orthorhombic PbSn₃O₈ [Cmmm, no. 65], (010) surface plane, 10.3 Å film by HSE06@PBE => computed smallest valence-to-conduction band gap at the same k-point 1.474 eV
zinc blende boron phosphide, -1% uniaxial strain along [111] by GW (G₀W₀@PBE) => computed smallest valence-to-conduction band gap at the same k-point 4.211 eV [experiment: BP (F-43m): smallest direct gap = 4.25 eV (film, photo- and electroreflectance)]